Calculated properties

At the r²SCAN, harmonic level, Sc2Au (Pnma) (element: Au) shows a ratio of the lowest phonon gap's upper edge to its lower (1 if there is no gap) by r2SCAN of 1.24, a zero-point energy by r2SCAN of 28.5 meV per atom, a vibrational entropy at 298 K by r2SCAN of 108.9 J/(mol K), a mean frequency of Au's vibrations by r2SCAN of 83 cm⁻¹, a mean force constant of Au by r2SCAN of 96 N/m and a root-mean-square displacement of Au along one axis at 0 K by r2SCAN of 0.0344 Å. At the r²SCAN+rVV10, harmonic level, GeIr2Se3 (P21) (element: Ge) shows a ratio of the lowest phonon gap's upper edge to its lower (1 if there is no gap) by r2SCAN of 1.05, a zero-point energy by r2SCAN of 35.5 meV per atom, a vibrational entropy at 298 K by r2SCAN of 177.0 J/(mol K), a mean frequency of Ge's vibrations by r2SCAN of 218 cm⁻¹, a mean force constant of Ge by r2SCAN of 218 N/m and a root-mean-square displacement of Ge along one axis at 0 K by r2SCAN of 0.0348 Å. According to r²SCAN+rVV10, harmonic, Na3AsF6 (Aem2, no. 39) has a ratio of the lowest phonon gap's upper edge to its lower (1 if there is no gap) by r2SCAN of 1.42, a zero-point energy by r2SCAN of 46.2 meV per atom, a vibrational entropy at 298 K by r2SCAN of 274 J/(mol K) and a harmonic heat capacity at 298 K by r2SCAN of 216 J/(mol K). At the r²SCAN, harmonic level, LiB2O3F (R3) (element: F) shows a ratio of the lowest phonon gap's upper edge to its lower (1 if there is no gap) by r2SCAN of 1.08, a zero-point energy by r2SCAN of 115.2 meV per atom, a vibrational entropy at 298 K by r2SCAN of 90.3 J/(mol K), a mean frequency of F's vibrations by r2SCAN of 321 cm⁻¹, a mean force constant of F by r2SCAN of 193 N/m and a root-mean-square displacement of F along one axis at 0 K by r2SCAN of 0.0779 Å. According to r²SCAN, harmonic, La2Lu3Pd2Ag2 (I4/mmm, no. 139) (element: La) has a ratio of the lowest phonon gap's upper edge to its lower (1 if there is no gap) by r2SCAN of 1, a zero-point energy by r2SCAN of 14.7 meV per atom, a vibrational entropy at 298 K by r2SCAN of 459.0 J/(mol K), a mean frequency of La's vibrations by r2SCAN of 57 cm⁻¹, a mean force constant of La by r2SCAN of 30 N/m and a root-mean-square displacement of La along one axis at 0 K by r2SCAN of 0.049 Å. According to r²SCAN+rVV10, harmonic, Sr2CuO4 (I4/mmm, no. 139) has a ratio of the lowest phonon gap's upper edge to its lower (1 if there is no gap) by r2SCAN of 1.07, a zero-point energy by r2SCAN of 53.7 meV per atom and a vibrational entropy at 298 K by r2SCAN of 154.7 J/(mol K). Experiment gives Ni(OH)2 (P-3m1) a heat capacity of 82 J/(mol K) (298.15 K, low-temperature calorimetry). Experiment gives Ni(OH)2 (P-3m1) a standard entropy of 79 J/(mol K) (298 K). At the harmonic phonons (r²SCAN, with PBEsol+U's Born charges) level, Ni(OH)2 (P41212, no. 92) shows a ratio of the lowest phonon gap's upper edge to its lower (1 if there is no gap) by r2SCAN of 1.06, a zero-point energy by r2SCAN of 168.2 meV per atom, a vibrational entropy at 298 K by r2SCAN of 62.0 J/(mol K) and a harmonic heat capacity at 298 K by r2SCAN of 69.0 J/(mol K). According to r²SCAN+rVV10, harmonic, NaAuS (Cmcm) (element: Na) has a ratio of the lowest phonon gap's upper edge to its lower (1 if there is no gap) by r2SCAN of 1.17, a zero-point energy by r2SCAN of 28.7 meV per atom, a vibrational entropy at 298 K by r2SCAN of 122.4 J/(mol K), a mean frequency of Na's vibrations by r2SCAN of 136 cm⁻¹, a mean force constant of Na by r2SCAN of 29 N/m and a root-mean-square displacement of Na along one axis at 0 K by r2SCAN of 0.0826 Å. According to r²SCAN, harmonic, BaLa2O4 (P63/mmc, no. 194) has a ratio of the lowest phonon gap's upper edge to its lower (1 if there is no gap) by r2SCAN of 1, a zero-point energy by r2SCAN of 42.8 meV per atom and a vibrational entropy at 298 K by r2SCAN of 201.6 J/(mol K). At the r²SCAN+rVV10, harmonic level, RuSb2Te (P21/c, no. 14) (element: Sb) shows a ratio of the lowest phonon gap's upper edge to its lower (1 if there is no gap) by r2SCAN of 1, a zero-point energy by r2SCAN of 29.1 meV per atom, a vibrational entropy at 298 K by r2SCAN of 138.4 J/(mol K), a mean frequency of Sb's vibrations by r2SCAN of 143 cm⁻¹, a mean force constant of Sb by r2SCAN of 167 N/m and a root-mean-square displacement of Sb along one axis at 0 K by r2SCAN of 0.0339 Å. According to r²SCAN, harmonic, Ba2HfZrO6 (Fm-3m) has a ratio of the lowest phonon gap's upper edge to its lower (1 if there is no gap) by r2SCAN of 1.13, a zero-point energy by r2SCAN of 52.1 meV per atom, a vibrational entropy at 298 K by r2SCAN of 256 J/(mol K), a harmonic heat capacity at 298 K by r2SCAN of 208 J/(mol K) and a frequency of the octahedra's tilt (negative if imaginary) by r2SCAN of 43 cm⁻¹. At the r²SCAN, harmonic level, La2ScAlO6 (R-3) shows a ratio of the lowest phonon gap's upper edge to its lower (1 if there is no gap) by r2SCAN of 1, a zero-point energy by r2SCAN of 63.7 meV per atom, a vibrational entropy at 298 K by r2SCAN of 203 J/(mol K) and a harmonic heat capacity at 298 K by r2SCAN of 194 J/(mol K). At the r²SCAN+rVV10, harmonic level, Cs2ZrI6 (Fm-3m) (element: Cs) shows a ratio of the lowest phonon gap's upper edge to its lower (1 if there is no gap) by r2SCAN of 1.27, a zero-point energy by r2SCAN of 13.6 meV per atom, a vibrational entropy at 298 K by r2SCAN of 504.9 J/(mol K), a mean frequency of Cs's vibrations by r2SCAN of 42 cm⁻¹, a mean force constant of Cs by r2SCAN of 15 N/m and a root-mean-square displacement of Cs along one axis at 0 K by r2SCAN of 0.057 Å. According to r²SCAN, harmonic, K2NbO3(OH) (Pc, no. 7) has a ratio of the lowest phonon gap's upper edge to its lower (1 if there is no gap) by r2SCAN of 1.02, a zero-point energy by r2SCAN of 85.9 meV per atom and a vibrational entropy at 298 K by r2SCAN of 172.8 J/(mol K). At the r²SCAN+rVV10, harmonic level, CaZrF6 (P21/m, no. 11) shows a ratio of the lowest phonon gap's upper edge to its lower (1 if there is no gap) by r2SCAN of 1, a zero-point energy by r2SCAN of 54.8 meV per atom, a vibrational entropy at 298 K by r2SCAN of 171.2 J/(mol K) and a harmonic heat capacity at 298 K by r2SCAN of 165.6 J/(mol K). According to harmonic phonons (r²SCAN+rVV10, with PBE+U's Born charges), KNiAlF6 (P312, no. 149) (element: F) has a ratio of the lowest phonon gap's upper edge to its lower (1 if there is no gap) by r2SCAN of 1.08, a zero-point energy by r2SCAN of 58.0 meV per atom, a vibrational entropy at 298 K by r2SCAN of 200.7 J/(mol K), a harmonic heat capacity at 298 K by r2SCAN of 180.9 J/(mol K), a mean frequency of F's vibrations by r2SCAN of 328 cm⁻¹ and a root-mean-square displacement of F along one axis at 298 K by r2SCAN of 0.124 Å. At the r²SCAN+rVV10, harmonic level, Lu2SF4 (R-3m) shows a ratio of the lowest phonon gap's upper edge to its lower (1 if there is no gap) by r2SCAN of 1, a zero-point energy by r2SCAN of 47.4 meV per atom and a vibrational entropy at 298 K by r2SCAN of 184.1 J/(mol K). At the r²SCAN+rVV10, harmonic level, Cs2Te (Fm-3m, no. 225) shows a ratio of the lowest phonon gap's upper edge to its lower (1 if there is no gap) by r2SCAN of 1.12, a zero-point energy by r2SCAN of 10.2 meV per atom and a vibrational entropy at 298 K by r2SCAN of 180.9 J/(mol K). Measurements on KN3 (tetragonal, I4/mcm) find a standard entropy of 86 J/(mol K). At the r²SCAN, harmonic level, KN3 (C2/m, no. 12) shows a ratio of the lowest phonon gap's upper edge to its lower (1 if there is no gap) by r2SCAN of 3.01, a zero-point energy by r2SCAN of 90.6 meV per atom, a vibrational entropy at 298 K by r2SCAN of 107.2 J/(mol K) and a harmonic heat capacity at 298 K by r2SCAN of 72.4 J/(mol K). At the r²SCAN, harmonic level, TiRh8Cu3Sn4 (Pm-3m) (element: Sn) shows a ratio of the lowest phonon gap's upper edge to its lower (1 if there is no gap) by r2SCAN of 1, a zero-point energy by r2SCAN of 29.0 meV per atom, a vibrational entropy at 298 K by r2SCAN of 547 J/(mol K), a mean frequency of Sn's vibrations by r2SCAN of 159 cm⁻¹, a mean force constant of Sn by r2SCAN of 199 N/m and a root-mean-square displacement of Sn along one axis at 0 K by r2SCAN of 0.0329 Å. According to r²SCAN+rVV10, harmonic, Li3TlCl6 (C2/m, no. 12) has a ratio of the lowest phonon gap's upper edge to its lower (1 if there is no gap) by r2SCAN of 1, a zero-point energy by r2SCAN of 32.2 meV per atom and a vibrational entropy at 298 K by r2SCAN of 339 J/(mol K). According to r²SCAN, harmonic, Ra2MgUO6 (Fm-3m, no. 225) has a ratio of the lowest phonon gap's upper edge to its lower (1 if there is no gap) by r2SCAN of 1.04, a zero-point energy by r2SCAN of 50.1 meV per atom, a vibrational entropy at 298 K by r2SCAN of 262 J/(mol K) and a frequency of the octahedra's tilt (negative if imaginary) by r2SCAN of 121 cm⁻¹. At the r²SCAN, harmonic level, half-Heusler TaFeSb (element: Sb) shows a ratio of the lowest phonon gap's upper edge to its lower (1 if there is no gap) by r2SCAN of 1.14, a zero-point energy by r2SCAN of 36.3 meV per atom, a vibrational entropy at 298 K by r2SCAN of 88.8 J/(mol K), a harmonic heat capacity at 298 K by r2SCAN of 69.0 J/(mol K), a mean frequency of Sb's vibrations by r2SCAN of 174 cm⁻¹ and a root-mean-square displacement of Sb along one axis at 298 K by r2SCAN of 0.057 Å. At the r²SCAN+rVV10, harmonic level, InSeI (R3m, no. 160) shows a ratio of the lowest phonon gap's upper edge to its lower (1 if there is no gap) by r2SCAN of 1.43, a zero-point energy by r2SCAN of 20.8 meV per atom, a vibrational entropy at 298 K by r2SCAN of 140.4 J/(mol K) and a harmonic heat capacity at 298 K by r2SCAN of 72.3 J/(mol K). According to r²SCAN, harmonic, K3Pd4Au11 (P6/mmm, no. 191) (at: L) has a ratio of the lowest phonon gap's upper edge to its lower (1 if there is no gap) by r2SCAN of 1, a zero-point energy by r2SCAN of 19.1 meV per atom, a vibrational entropy at 298 K by r2SCAN of 821 J/(mol K) and a lowest phonon at L (negative if imaginary) by r2SCAN of 15 cm⁻¹. According to r²SCAN, harmonic, NaBi2InO6 (P3, no. 143) (element: Bi) has a ratio of the lowest phonon gap's upper edge to its lower (1 if there is no gap) by r2SCAN of 1, a zero-point energy by r2SCAN of 52.6 meV per atom, a vibrational entropy at 298 K by r2SCAN of 247 J/(mol K), a mean frequency of Bi's vibrations by r2SCAN of 127 cm⁻¹, a mean force constant of Bi by r2SCAN of 302 N/m and a root-mean-square displacement of Bi along one axis at 0 K by r2SCAN of 0.0298 Å. At the r²SCAN, harmonic level, Nb2Sn (Cmcm, no. 63) (element: Sn) shows a ratio of the lowest phonon gap's upper edge to its lower (1 if there is no gap) by r2SCAN of 1, a zero-point energy by r2SCAN of 30.2 meV per atom, a vibrational entropy at 298 K by r2SCAN of 98.7 J/(mol K), a mean frequency of Sn's vibrations by r2SCAN of 148 cm⁻¹, a mean force constant of Sn by r2SCAN of 168 N/m and a root-mean-square displacement of Sn along one axis at 0 K by r2SCAN of 0.0331 Å. According to r²SCAN, harmonic, Li3Cu2SbO6 (C2/c, no. 15) has a ratio of the lowest phonon gap's upper edge to its lower (1 if there is no gap) by r2SCAN of 1, a zero-point energy by r2SCAN of 64.6 meV per atom and a vibrational entropy at 298 K by r2SCAN of 226 J/(mol K). According to r²SCAN, harmonic, HfAuAl (Pnma, no. 62) (element: Au) has a ratio of the lowest phonon gap's upper edge to its lower (1 if there is no gap) by r2SCAN of 1.56, a zero-point energy by r2SCAN of 29.8 meV per atom, a vibrational entropy at 298 K by r2SCAN of 111.3 J/(mol K), a mean frequency of Au's vibrations by r2SCAN of 98 cm⁻¹, a mean force constant of Au by r2SCAN of 139 N/m and a root-mean-square displacement of Au along one axis at 0 K by r2SCAN of 0.0319 Å. At the r²SCAN, harmonic level, Sm3Ga5SiO14 (P3, no. 143) (element: Sm) shows a ratio of the lowest phonon gap's upper edge to its lower (1 if there is no gap) by r2SCAN of 1.05, a zero-point energy by r2SCAN of 69.9 meV per atom, a vibrational entropy at 298 K by r2SCAN of 462 J/(mol K), a mean frequency of Sm's vibrations by r2SCAN of 132 cm⁻¹, a mean force constant of Sm by r2SCAN of 208 N/m and a root-mean-square displacement of Sm along one axis at 0 K by r2SCAN of 0.0329 Å. According to r²SCAN+rVV10, harmonic, ScGeS3 (R-3) has a ratio of the lowest phonon gap's upper edge to its lower (1 if there is no gap) by r2SCAN of 1.09, a zero-point energy by r2SCAN of 42.8 meV per atom and a vibrational entropy at 298 K by r2SCAN of 134.0 J/(mol K). According to r²SCAN, harmonic, Bi2ZnPdO6 (P21/c, no. 14) has a ratio of the lowest phonon gap's upper edge to its lower (1 if there is no gap) by r2SCAN of 1, a zero-point energy by r2SCAN of 54.4 meV per atom and a vibrational entropy at 298 K by r2SCAN of 240 J/(mol K).